1. C₂H₁₂N₁₂O₄ [#15], 4 GPa: PET-MAD-S 1.6+D3(BJ) (machine-learned potential) volume 8.0 Å³/atom [lab value: C2H12N12O4 (C2/c) at ambient pressure: volume = 9.21 Å³/atom (173 K, diffraction)]